Computed values

We ran r2SCAN on Sr2Pt4AgAs3 in P-4m2 and found that its volume-normalised absorption cross-section of a small spherical particle in water over 400–700 nm is 19 μm²/μm³ and its volume-normalised absorption cross-section of a small spherical particle in water over 700–1350 nm is 8.7 μm²/μm³. We ran r2SCAN on K5ScO4 in Pmmn (at 300 K) and found that its third-order force as a percentage of the second-order force for classical thermal displacements is 22, its percent 4-phonon contribution to τ⁻¹ of heat-carrying phonons is 9 and its percent of lattice heat conduction due to interband phonon tunneling is 20. When a neutral Bi-site vacancy in Nd2BiO2 in I4/mmm, #139 (Bi-rich) is calculated with r2SCAN, the E_form is 1.1 eV. When interstitial H in MgZn3S4 in I-42m is calculated with DD-RSH-CAM, the trap level Et − Ev (+/−) is 2.77 eV and the trap depth Ec − Et (+/−) is 1.64 eV. We ran r2SCAN+rVV10 on Mg5O4(OH)2 in R-3m and found that its bulk modulus B is 111 GPa. When Sr2In2O5 in C2/m, #12 is calculated with r2SCAN, the rms displacement of O along the a axis at 298 K is 0.089 Å, the rms displacement u_rms of O along [010] at T = 298 K is 0.085 Å and the rms vibrational amplitude of oxygen in the c direction at 298 K is 0.087 Å. We ran r2SCAN on Sc5Mg2Ir2Pd in P4/mbm, #127 and found that its DOS(EF) (with SOC) is 0.85 per eV per atom. In experiments on Se (β, P21/c), the band gap is 1.74 eV. We ran rVV10 on Se in P3221 (remark: doubtful: it relaxed to a cell whose proportions differ from the given one's by over 8%) and found that its calculated minimum vertical band gap is 0.862 eV. We ran HSE06+SOC on electrons in PbZrO3 in P4mm and found that its absolute Seebeck coefficient S(T = 900 K) at doping level N = 1e+18 cm⁻³ is -508 μV/K, its absolute Seebeck coefficient S(T = 900 K) at doping level N = 1e+19 cm⁻³ is -312 μV/K and its absolute Seebeck coefficient S(T = 900 K) at doping level N = 1e+20 cm⁻³ is -135 μV/K. We ran HSE06 on Fr3MnCl5 in I4/mcm and found that its calculated energy band gap is 5.3 eV. We ran r2SCAN on Ba3Ir4Si16 in I4/mmm, #139 and found that its CIE L* is 75, its color coordinate a* is -1, its CIELAB b* is 6 and its C* is 6. We ran r2SCAN on BaEu2(PO4)2 in R-3m and found that its me* (DOS) is 2.2 m_e, its effective conduction band density of states (300 K) is 8.3e+19 cm^-3, its CB1–CB2 separation within the CBM spin channel is 0.00 eV, its absolute energy difference between the majority- and minority-spin conduction band edges is 0.81 eV, its DOS effective mass m*_DOS (holes) is 30 m_e and its VB effective density of states at 300 K is 4.2e+21 cm^-3. We ran r2SCAN on BiTa3O9 in P21/m, #11 and found that its electron m* (∥ b) is 0.63 m_e, its conduction-band effective mass along the [10−1] axis is 1.1 m_e and its me* (23° from [101]) is 3.0 m_e. When Co7Cu in Fm-3m, #225 (lattice fixed to that of Pd7Cu) is calculated with PBEsol+DMFT, the largest lasting magnetic moment of any d shell in the paramagnetic regime is 1.908 μB and the maximum instantaneous local moment of a d shell is 1.999 μB. When Y3Mg9Pd2 in Immm, #71 is calculated with r2SCAN, the resistivity–mean free path product along the worst axis is 20.9 ×10⁻¹⁶ Ω m². When CuCrO2 in P63/mmc, #194 (↑↓↑↓ spin order) is calculated with r2SCAN, the total magnetic moment per atom is 0.0 μB/atom. We ran r2SCAN on Ta4CN4 in I4/m, #87 and found that its calculated energy band gap is 0.0 eV. When CrB-type ScSi is calculated with anisotropic Eliashberg theory in r2SCAN, the Tc (anisotropic Eliashberg, r2SCAN) is 0.0 K. When cubic perovskite ScRh3B is calculated with r2SCAN, the energy of the highest-frequency phonon mode is 87 meV. We ran r2SCAN+U and HSE06 on MnB2O4 in P21/c and found that its clamped-ion dielectric permittivity ε(∞) is 3.22, its ionic part of the relative permittivity is 8.11, its refractive index n is 1.79, its birefringence is 0.024, its sub-bandgap reflectance is 0.081 and its electronic polarisability is 5.92 Å³ per formula unit. We ran r2SCAN on RbIn4 in I4/mmm, #139 and found that its V/N is 31 Å3/atom. Experimentally, MnTiO3 (R-3) has a density of 4.54 g/cm³ (pyrophanite) and a bulk modulus of 170 GPa. When pyrophanite (MnTiO3) is calculated with r2SCAN+U, the modulus of rigidity is 69.1 GPa, the Young's modulus of elasticity is 183 GPa, the Poisson's ratio (μ) is 0.33, the density is 4.59 g/cc, the bulk modulus is 173 GPa and the universal anisotropy is 0.51. When electrons as charge carriers in TlI-type TlBr is calculated with r2SCAN+SOC, the absolute Seebeck coefficient S(T = 900 K) at doping level N = 1e+18 cm⁻³ is -606 μV/K, the absolute Seebeck coefficient S(T = 900 K) at doping level N = 1e+19 cm⁻³ is -408 μV/K, the absolute Seebeck coefficient S(T = 900 K) at doping level N = 1e+20 cm⁻³ is -221 μV/K and the absolute Seebeck coefficient S(T = 900 K) at doping level N = 1e+21 cm⁻³ is -81 μV/K. We ran PBEsol+SOC on Mg2PtSi in P63/mmc and found that its plasma frequency along the a axis is 5.1 eV and its ħω_p,c is 2.0 eV. When MnNi2Zn in Fm-3m, #225 is calculated with r2SCAN, the unscreened Drude plasma frequency ħω_p is 6.45 eV, the lowest plasmon excitation energy is 14.72 eV, the localised surface plasmon Q factor (−ε1/ε2) for 633 nm light is 0.26, the fraction of incident sunlight absorbed by an opaque specimen is 38 %, the daylight transmission at 10 nm thickness is 31 % and the mean imaginary part of the interband dielectric function from 800 to 2500 nm is 17. Experiment gives KTa5O13 (Pbcm) a volume of 13.38 Å³/atom (diffraction). When KTa5O13 in Pbcm, #57 is calculated with r2SCAN, the V/N is 13 Å3/atom. We ran r2SCAN on Na2S4O6·2H2O in C2, #5 and found that its energy above the ground-state hull is 40 meV per atom, its cohesive energy per atom is 3.85 eV/atom and its density is 2.12 g/cc. Measurements on SrS (Fm-3m) find a band gap of 4.1 eV (298 K). When SrS in R3m, #160 is calculated with MS1, the calculated energy band gap is 3.2 eV. We ran r2SCAN+rVV10 with HSE06 band edges on Zn replacing Sc in Sc2Te3 in Fddd, #70 (16g site at (0.12, 0.12, 0.04)) and found that its trap level Et − Ev (0/−) is 0.01 eV and its trap depth Ec − Et (0/−) is 0.59 eV. We ran r2SCAN+rVV10 on La3Te5 in P63/mcm, #193 and found that its E_form is -1.8 eV/atom. As measured, unstrained GaN (P63mc) has a volume of 11.52 Å³/atom (diffraction). We ran r2SCAN on zincblende GaN in F-43m, #216 (-3% [111] uniaxial strain) and found that its V/N is 11 Å3/atom. When AgHgBrF2 in P21/m, #11 is calculated with r2SCAN+rVV10, the me* (DOS) is 0.33 m_e, the effective conduction band density of states (300 K) is 4.8e+18 cm^-3, the energy separation to the next conduction band is 1.95 eV, the hole mass is 3.4 m_e, the DOS effective mass m*_DOS (holes) is 8.5 m_e and the VB effective density of states at 300 K is 6.2e+20 cm^-3.